Simulation summary

In the lab, YSi2 (phase not stated) shows a linear thermal expansion coefficient of 7.8 10⁻⁶/K. According to r2SCAN, hexagonal YSi₂ has a mean αL (100 K) of 16.0 ppm/°C, a mean αL (200 K) of 21.0 ppm/°C, a mean αL (300 K) of 22.0 ppm/°C, a mean αL (400 K) of 23.0 ppm/°C, a mean αL (500 K) of 23.0 ppm/°C and a mean αL (700 K) of 23.0 ppm/°C.
According to r2SCAN, ZnWO4 [P2/c] has a mean αL (1000 K) of 10.3 ppm/°C and a mean αL (1300 K) of 10.4 ppm/°C.
At the r2SCAN level, M-type GdTaO₄ shows a mean αL (1000 K) of 9.8 ppm/°C.
According to r2SCAN, La₃YO₆ [No. 206] has a mean αL (100 K) of 3.1 ppm/°C, a mean αL (200 K) of 6.3 ppm/°C, a mean αL (300 K) of 7.5 ppm/°C, a mean αL (400 K) of 8.0 ppm/°C, a mean αL (500 K) of 8.3 ppm/°C and a mean αL (700 K) of 8.6 ppm/°C.
At the r2SCAN level, Sc₃SnO [No. 127] shows a mean αL (100 K) of 5.5 ppm/°C, a mean αL (200 K) of 9.2 ppm/°C, a mean αL (400 K) of 11.0 ppm/°C, a mean αL (500 K) of 11.3 ppm/°C and a mean αL (700 K) of 11.5 ppm/°C.
According to r2SCAN, Fe₂AlB₂ [No. 65] has a mean αL (1000 K) of 9.3 ppm/°C and a mean αL (1300 K) of 9.3 ppm/°C.
When Ca3Cr2Si3O12 (Ia-3d) is measured, the linear thermal expansion coefficient is 7.9 10⁻⁶/K (polycrystal, 300 K, zero-pressure value from P-V-T fit). According to r²SCAN+U, Ca3Cr2Si3O12 [Ia-3d] has a mean αL (100 K) of 2.3 ppm/°C, a mean αL (200 K) of 5.2 ppm/°C, a mean αL (300 K) of 6.8 ppm/°C, a mean αL (400 K) of 7.6 ppm/°C, a mean αL (500 K) of 8.1 ppm/°C and a mean αL (700 K) of 8.7 ppm/°C.
At the r²SCAN+U level, 9R-BaMnO₃ shows a mean αL (100 K) of 6.0 ppm/°C, a mean αL (200 K) of 9.4 ppm/°C, a mean αL (300 K) of 11.0 ppm/°C, a mean αL (400 K) of 11.8 ppm/°C, a mean αL (500 K) of 12.2 ppm/°C and a mean αL (700 K) of 12.6 ppm/°C.
At the r2SCAN level, Cr₂AlC [No. 160] shows a mean αL (1000 K) of 11.9 ppm/°C and a mean αL (1300 K) of 12.1 ppm/°C.